P's ionization energy is 10.49 eV.

The measured ionization energy of S is 10.36 eV.

The ionization energy of Cl is 12.97 eV.

The element Ar has an ionization energy of 15.76 eV.

In the gas phase, K has an ionization energy of 4.34 eV as a free atom.

What is the ionization energy of Ca? It is 6.11 eV.

For Sc, the ionization energy is 6.56 eV.

The ionization energy of the Ti atom is 6.83 eV.

For V, the ionization energy is 6.75 eV.

What is the ionization energy of Cr? It is 6.77 eV.